DFT results

V6MgO15 in P1 by r2SCAN+U -> field gradient Vzz (Mg) -1.33 ×10²¹ V/m², field gradient's asymmetry (Mg) 0.83, quadrupole coupling size (Mg) 6.41 MHz, highest NQR line (Mg) 1.74 MHz
PbMgF6 in R-3 by r2SCAN meta-GGA -> lowest optical phonon at the zone centre (negative if imaginary) -203.9 cm⁻¹, mean electronic relative permittivity 2.841, long-wavelength refractive index (mean over directions) 1.685
La2YBiO4Te2 in Amm2, -2% uniaxial strain along [010] by r2SCAN meta-GGA -> longest distance from O to its first shell of neighbours 2.381 Å, mean transverse strain 0.567 %
RhFeO3 in Pna2_1 by r2SCAN+U -> bulk modulus 236 GPa
Hg2P2O7·2H2O in P-1, point defect C_{O}, 2i position, fractional coordinates 0.16, 0.76, 0.02 by HSE06 hybrid DFT (remark: further charges may be stable) -> transition level above valence band (+2/0) 1.81 eV, transition level below conduction band (+2/0) 1.96 eV, transition level above valence band (0/-2) 2.69 eV, transition level below conduction band (0/-2) 1.08 eV
PtSe in R3m by PET-OMAD-S (machine-learned potential) -> volume 18.9 Å³/atom
InZrY2 in P4/mmm by r2SCAN meta-GGA -> shear modulus 33.0 GPa, Young's modulus 83.9 GPa, Poisson ratio 0.27, density 5.78 g/cm³, hydrostatic bulk modulus 60.8 GPa, universal anisotropy index 2.2
Cu7Pd in Fm-3m by r2SCAN meta-GGA -> volume 12.0 Å³/atom
RuKHCl6 in P-1 by HSE06 hybrid DFT -> calculated band gap 1.64 eV
Bi2SnGaZnSb in Imm2 by AM05 (remark: doubtful) -> density of states within about 0.4 eV of the Fermi level 0.168 states/eV per atom
pyrite-type platinum diantimonide by r2SCAN meta-GGA -> Debye temperature 299 K; vs measured: Debye temperature = 325 K (single crystal, 300 K, calorimetric, approximate, n-type, n = 2.26e18 cm-3 at 77 K, heat capacity)
face-centered cubic Rh (110) deposited on orthorhombic InPO4 (112) by r2SCAN+rVV10 -> shortest distance across 2.08 Å, interface dipole -1.63 eV
Bi2Sr2O2Se3 in C2/m by r2SCAN meta-GGA -> rms displacement at 298 K (Sr, a) 0.113 Å, rms displacement at 298 K (Sr, b) 0.101 Å, rms displacement at 298 K (Sr, c) 0.126 Å, rms displacement at 298 K (Bi, a) 0.118 Å, rms displacement at 298 K (Bi, b) 0.098 Å, rms displacement at 298 K (Bi, c) 0.113 Å
sodium manganese silicate in Pc, calculated at 300 K by r2SCAN+U -> lattice thermal conductivity (a) 4.9 W/(m K), lattice thermal conductivity (b) 3.9 W/(m K), lattice thermal conductivity (c) 5.2 W/(m K)
Ga2BaSe4 in Cccm, electrons by r2SCAN + spin-orbit coupling -> Seebeck coefficient at 900 K (doping 1e+18 per cm³) -517 μV/K, Seebeck coefficient at 900 K (doping 1e+19 per cm³) -322 μV/K, Seebeck coefficient at 900 K (doping 1e+20 per cm³) -150 μV/K
cadmium tetraphosphide in P2_1/c, point defect Si_{P}, Wyckoff position 4e at (0.4, 0.6, 0.1) by r2SCAN with HSE06 band edges -> transition level above valence band (0/-1) 0.01 eV, transition level below conduction band (0/-1) 1.02 eV
Al4Pt4Th3 in Immm by r2SCAN meta-GGA -> reflectance (450 nm) 50 %, reflectance (550 nm) 50 %, reflectance (633 nm) 51 %, reflectance (650 nm) 51 %
boron thiophosphate in P222 by r2SCAN+rVV10 -> gap slope with pressure 27.8 meV/GPa, calculated gap slope with log volume -0.40 eV, calculated least direct gap slope with log volume -1.12 eV, hydrostatic bulk modulus 14.3 GPa
Pt7Pd3 in C2/m by r2SCAN meta-GGA -> elastic constant (C11) 326 GPa, elastic constant (C12) 211 GPa, elastic constant (C13) 183 GPa, elastic constant (C22) 296 GPa, elastic constant (C23) 214 GPa, elastic constant (C33) 323 GPa
Cr2AlBa2F11 in P3_2 by r2SCAN+U -> field gradient Vzz (Al) -0.41 ×10²¹ V/m², field gradient's asymmetry (Al) 0.83, quadrupole coupling size (Al) 1.44 MHz, highest NQR line (Al) 0.392 MHz
NbPtZn in P-6m2 by r2SCAN meta-GGA -> phonon-limited resistivity at 300 K 18.9 μΩ cm
Mg3ZnO4 in Cm, Co on Mg's site, site 2a at 0.25 0 0.92 by HSE06 hybrid DFT -> transition level above valence band (+1/0) 1.51 eV, transition level below conduction band (+1/0) 2.81 eV
scandium oxyfluoride in Pmmn by r2SCAN+rVV10 -> energy of formation -4.07 eV/atom
PtLaGeSi2 in I4mm by r2SCAN meta-GGA -> states at Fermi level with spin-orbit coupling 0.24 per eV per atom
InMgCuTe3 in Cm by r2SCAN + spin-orbit coupling (remark: The undoped crystal's own electrons and holes change the coefficient by 10 μV/K or more up to 10¹⁸ per cm³ at 900 K, and the second set's often at heavier doping and lower temperature too. Those values hang on the gap, and on giving electrons and holes the same relaxation time. r2SCAN usually makes a gap too narrow. HSE06 gives these bands a gap of 1.24 eV) -> undoped carriers of each sign (600 K) 1.1e+16 per cm³, undoped carriers of each sign (900 K) 3.6e+17 per cm³
LaRhIrAs2 in P4/nmm by r2SCAN meta-GGA -> plasma frequency 3.24 eV, rms Fermi velocity 3.66 ×10⁵ m/s, resistivity times mean free path 18.8 ×10⁻¹⁶ Ω m², lowest plasma frequency 1.90 eV, highest plasma frequency 3.74 eV, resistivity times mean free path along best axis 14.3 ×10⁻¹⁶ Ω m²
calcite-type cobalt carbonate (10-14) surface, terminated by O over CoCO, from the bulk band edges by HSE06 hybrid DFT -> surface ionization energy 7.52 eV
InNaF2Cl2 in P4/mmm by HSE06 hybrid DFT -> calculated smallest direct gap 4.844 eV, median energy of the optical transitions 11.25 eV
Re2AgRbO8 in C2/m by r2SCAN meta-GGA -> mean Bader basin volume (Rb) 26.6 Å³, mean Bader basin volume (Ag) 18.9 Å³, mean Bader basin volume (Re) 11.7 Å³, mean Bader basin volume (O) 17.0 Å³
HgNa2KF6 in R3 by r2SCAN meta-GGA -> sizes of spin moments (with spin-orbit coupling, Hg) 0.28 μB, net spin moment (with spin-orbit coupling) 0.97 μB per formula unit
In4SbP3 in Cm by GGA-PBEsol -> volume 27.5 Å³/atom
Sn2SrSe4 in Fdd2 by SCAN (remark: it relaxed far from the starting structure) -> volume 30.7 Å³/atom; vs measured: volume = 28.99 Å³/atom (293 K, diffraction)